With r2SCAN+U, we obtain for BaCoO₆SrU [#86] an incompressibility of 123 GPa.
Calculations on O₃SZr₂ [#54] with DFT-r2SCAN yield an incompressibility of 184 GPa.
With DFT-r2SCAN, we obtain for Cd₂MgS₃ [#36] an incompressibility of 60 GPa.
Calculations on Ca₂N [#166] with HSE06+D3, Reuss's bound, as under hydrostatic pressure yield an incompressibility of 38 GPa. When it is measured, the bulk modulus is 45 GPa (synchrotron powder XRD in a diamond-anvil cell at room temperature).
With DFT-r2SCAN, we obtain for Al₃Cu₂NiY₂Zr [#38] an incompressibility of 101 GPa.
With r2SCAN+U, we obtain for CrO₆SeY [#163] an incompressibility of 171 GPa.
With DFT (LDA), we obtain for AlLiS₂ [#122] an incompressibility of 53 GPa.
With DFT-HSE06, we obtain for AuCu₄Sn [#216] an incompressibility of 112 GPa.